Calculated properties

With PBEsol, we obtain for ZnAg2SiS2TeSe (space group Cm) a calculated bandgap of 0.16 eV. Calculations on Cr2CoRbO8 (space group P-1) with r2SCAN+U yield a calculated bandgap of 1.93 eV. With LDA, we obtain for SnGeSi2O8 (space group P3) a calculated bandgap of 3.33 eV. With HSE06, we obtain for HfP2S6 (space group Fdd2) a calculated bandgap of 3.24 eV. With HSE06, we obtain for BaKPSe4 (space group Pnma) a calculated bandgap of 2.05 eV. With evGW@r2SCAN, we obtain for Al2GaAs2Sb (space group I-4m2) (+2.25% uniaxial strain along [100]) a calculated bandgap of 1.73 eV. When AuAgTe4 (P2/c) is measured, the band gap is 0 eV (metallic, no gap). Calculations on sylvanite AuAgTe4 with HSE06, corrected for spin-orbit coupling yield a calculated bandgap of 0.22 eV. With HSE06, we obtain for a random alloy of WTe1.933S0.067 (space group P63/mmc) a calculated bandgap of 1.26 eV. With HSE06, we obtain for K2NaBrF2 (space group P4/mmm) a calculated bandgap of 5.99 eV. With r2SCAN+rVV10, we obtain for MnCaS2 (space group C2/c) a calculated bandgap of 1.91 eV. With HSE06, we obtain for NiRh4Si2 (space group R-3m) a calculated bandgap of 0.00 eV. Calculations on Tl2LiNaCl8 (space group I-4) with HSE06 yield a calculated bandgap of 3.28 eV. Calculations on a substitutionally disordered alloy of AgInxGa1−xSe2 (x = 0.375) (space group I-42d) with HSE06 yield a calculated bandgap of 1.22 eV. Calculations on Na4VO5H (space group Pnma) with HSE06 yield a calculated bandgap of 5.69 eV. Calculations on Sr3P2H4 (space group R-3m) with HSE06 yield a calculated bandgap of 2.10 eV. With HSE06, we obtain for Al8Pt4IrCo (space group C2/m) (-1.6% biaxial strain in the (010) plane) a calculated bandgap of 0.00 eV. With r2SCAN, we obtain for K2CaSn2S4 (space group C2/m) a calculated bandgap of 1.39 eV. With r2SCAN+U, we obtain for IrFeSr4O8 (space group Cmmm) a calculated bandgap of 0.00 eV. Calculations on LuSbO4 (space group I41/a) with HSE12s yield a calculated bandgap of 4.59 eV. With r2SCAN, we obtain for Sc2GeSe (space group P3m1) a calculated bandgap of 0.00 eV. With r2SCAN, we obtain for NiCu2O2 (space group C2/c) (spins up-down-up-down) a calculated bandgap of 0.64 eV. With r2SCAN+rVV10, we obtain for SnAlMn4MoNb (space group P4/mmm) a calculated bandgap of 0.00 eV. With HSE06, we obtain for Am3U2O10 (space group C2/m) a calculated bandgap of 0.09 eV. Calculations on SnAs2Po4 (space group R-3m) with HSE06 yield a calculated bandgap of 0.00 eV.